Computed values

Crystal	Space group	System	Theory	Remark	Result	expt.
monoclinic ordered Ba₂Sn₀.₅Ge₀.₅Bi₂	Cm	-	GAM	-	volume 42.4 Å³/atom	-
Kr	P63/mmc	-	B3PW91	-	calculated smallest direct gap 9.222 eV	Kr (solid, Fm-3m): band gap 11.7 eV
rhombohedral ordered In₀.₂₅Ga₀.₇₅N	R3m	shear strain of +1.5% between the [0001] and [11̄00] directions	PBEsol	-	calculated band gap 0.55 eV	In0.25Ga0.75N (alloy, wurtzite, P63mc): band gap 2.71 eV (film, spectroscopic ellipsometry)
BiIn2AlS6	C2/c	-	r2SCAN+rVV10	-	nearest neighbours (Al–S) 2.25 Å; nearest neighbours (In–S) 2.47 Å; nearest neighbours (Bi–S) 2.80 Å	-
trigonal BaMg₂Bi₂	P3̄m1	temperature: 300, mass of: Ba, mass: 40.1	Boltzmann equation in r2SCAN+rVV10, with Ba's mass set to 40.1	-	share of the lattice thermal conductivity that is tunnelling between modes at 300 K by the Boltzmann equation in r2SCAN, with one element's mass changed 1.00 %; share of the heat-carrying phonons' scattering that is by four-phonon collisions at 300 K by the Boltzmann equation in r2SCAN, with one element's mass changed 9.0 %; free path beyond which half of the heat is carried at 300 K by the Boltzmann equation in r2SCAN, with one element's mass changed 60.7 nm; lattice thermal conductivity along a at 300 K by the Boltzmann equation in r2SCAN, with one element's mass changed 5.90 W/(m K); lattice thermal conductivity along b at 300 K by the Boltzmann equation in r2SCAN, with one element's mass changed 5.90 W/(m K); lattice thermal conductivity along c at 300 K by the Boltzmann equation in r2SCAN, with one element's mass changed 5.00 W/(m K)	-
Er2YbS4	Pnma	-	r2SCAN	-	electrons per atom (filled shells, Er 5d) 1.8; electrons per atom (filled shells, Yb 5d) 1.6; electrons per atom (filled shells, Yb 4f) 13.7; band centre from the Fermi level (filled shells, Yb 4f) -0.18 eV; electrons per atom (filled shells, S 3p) 4.7; band centre from the Fermi level (filled shells, S 3p) -4.15 eV	-
Si	Ia-3	at 3 GPa	r2SCAN	without LO-TO splitting	highest zone-center phonon 478 cm-1	Si (diamond, Fd-3m) at ambient pressure: highest zone-centre phonon 520.2 cm⁻¹ (single crystal, 298 K, Raman scattering)
orthorhombic La₂OS₂	Pnma	-	r2SCAN	-	hole mass (along c) 0.78 m_e; hole mass (along a) 1.3 m_e; hole mass (along b) 3.0 m_e	-
tetragonal Rh₃CuAl₂	P4/mmm	neutral missing rhodium atom (14-fold site), periodic cell with 24 atoms	PBEsol	-	density of states within about 0.4 eV of the Fermi level 0.529 states/eV per atom	-
HfCu4Sn	F-43m	-	r2SCAN	-	reflectance (450 nm) 64 %; reflectance (550 nm) 69 %; reflectance (633 nm) 72 %; reflectance (650 nm) 73 %	-
tetragonal Zr₂Zn	I4/mcm	-	r2SCAN	-	states at the Fermi level 0.77 per eV per atom	-
tetragonal VMn₂CoIr₂Ga₂	P4̄m2	-	r2SCAN	-	colour CIELAB (L*) 75; colour CIELAB (a*) 1; colour CIELAB (b*) -4; colour CIELAB (C*) 4	-
Y2InTe4	Fd-3m	-	r2SCAN+rVV10	-	shear modulus 10.1 GPa; Young's modulus 27.8 GPa; Poisson ratio 0.38; density 5.28 g/cm³; hydrostatic bulk modulus 38.1 GPa; universal anisotropy index 0.31	-
rhombohedral AgHf₄N₃	R3̄m	-	r2SCAN	-	plasma frequency 2.70 eV; rms Fermi velocity 4.28 ×10⁵ m/s; resistivity times mean free path 32.8 ×10⁻¹⁶ Ω m²; lowest plasma frequency 2.16 eV; highest plasma frequency 2.94 eV; resistivity times mean free path along best axis 27.9 ×10⁻¹⁶ Ω m²	-
tetragonal Hf₂Au₃Zn	P4mm	-	PBEsol	-	Drude plasma energy (mean over directions) 3.807 eV; Drude plasma energy (in the basal plane) 4.073 eV; Drude plasma energy (along c) 3.211 eV; resistivity times mean free path, ρλ (mean over directions) 13.23 10⁻¹⁶ Ω m²; resistivity times mean free path, ρλ (in the basal plane) 11.56 10⁻¹⁶ Ω m²; resistivity times mean free path, ρλ (along c) 18.62 10⁻¹⁶ Ω m²	-
orthorhombic CdBe₂Se₃	Cmc2₁	-	derived from a search for surface states (r2SCAN)	may differ on a face or cut of like energy	share of the crystal's semilocal gap that the face keeps 100 %	-
rhombohedral Y₃ScO₆	R3̄	substitutional chlorine impurity at the oxygen site, 18f (0.03, 0.21, 0.4)	HSE06	-	zero phonon line (hole capture at charge 0) 5.37 eV; relaxation energy (hole capture at charge 0) 1.35 eV; mean phonon energy (hole capture at charge 0) 51 meV; lower bound on the Huang Rhys factor (hole capture at charge 0) 26.4; classical barrier to nonradiative capture (hole capture at charge 0) 2.98 eV; emission peak if radiative (hole capture at charge 0) 4.01 eV	-
(001) tetragonal LiBeAs surface	P4/nmm	-	r2SCAN+rVV10	-	surface ionization energy 3.27 eV	-
Hf2MoIr	Fm-3m	-	r2SCAN	-	absorption of a small sphere in water (400 to 700 nm) 10 μm²/μm³; absorption of a small sphere in water (700 to 1350 nm) 6.2 μm²/μm³	-
cubic Co₈N	Fm3̄m	-	r2SCAN	-	permittivity at 633 nm (ε2) 25	-
tetragonal Sr₂MnNi₃As₄	P4̄m2	-	r2SCAN	-	volume 17.9 Å³/atom	-
chalcopyrite CaGeN₂	-	free carriers (electrons)	r2SCAN+SOC	-	Seebeck coefficient at 300 K (doping 1e+18 per cm³) -348 μV/K; Seebeck coefficient at 300 K (doping 1e+19 per cm³) -164 μV/K; Seebeck coefficient at 300 K (doping 1e+20 per cm³) -46 μV/K	-
Y2Bi	I4/mmm	-	r2SCAN+rVV10	-	magnetic moment 0.39 μB/atom	-
tetragonal MnNi₆Ir	P4/mmm	-	r2SCAN	-	unscreened plasma energy of free electrons 5.47 eV; plasmonic quality −ε1/ε2 at 633 nm 0.37; sunlight absorbed by an opaque piece 32 %; daylight through a 10 nm film 17 %; width of hyperbolic range 0.00 eV; mean interband ε2 from 800 to 2500 nm 46	-
trigonal Sr₂MgSe₃	P3̄m1	-	PET-OMat-S (machine-learned potential)	-	lowest optical phonon at the zone centre (negative if imaginary) 70.87 cm⁻¹; mean lattice thermal conductivity at 300 K 2.394 W/(m K); lattice thermal conductivity across the c axis at 300 K 2.153 W/(m K); lattice thermal conductivity along the c axis at 300 K 2.878 W/(m K); mean lattice thermal conductivity at 300 K with a single isotope of each element 2.427 W/(m K)	-
orthorhombic Ti₃Pt₂Si₃	Cmcm	-	r2SCAN	-	absorption of a small sphere in water (400 to 700 nm) 14 μm²/μm³; absorption of a small sphere in water (700 to 1350 nm) 4.8 μm²/μm³	-
tetragonal LiPd₇As₂	I4/mmm	-	PBEsol	-	volume 15.4 Å³/atom	-
amorphous Al₃₄.₈Li₈.₇O₅₆.₅	-	-	r2SCAN+rVV10	a learned potential made the glass	mean Born charge (Al) 2.67 e; mean Born charge (Li) 1.05 e; mean Born charge (O) -1.81 e	-
Zr5Co4Cu	P4/mmm	-	PET-OMat-S (machine-learned potential)	-	elastic constant C44 33.87 GPa; Poisson's ratio (Hill average) 0.373; longitudinal speed of sound in a polycrystal 4.773 km/s; transverse speed of sound in a polycrystal 2.150 km/s; elastic Debye temperature 283.9 K	-
tetragonal Nb₅Mo₄Ir	P4/mmm	-	r2SCAN	-	elastic constant (C11) 373 GPa; elastic constant (C12) 179 GPa; elastic constant (C13) 149 GPa; elastic constant (C33) 401 GPa; elastic constant (C44) 61.2 GPa; elastic constant (C66) 68.0 GPa	-
orthorhombic Rb₄(O₂)₃	Fdd2	-	HSE06	-	calculated band gap 0.00 eV	-
orthorhombic Mg₂VO₃	Immm	-	HSE06	-	magnetic moment 0.00 μB/atom	-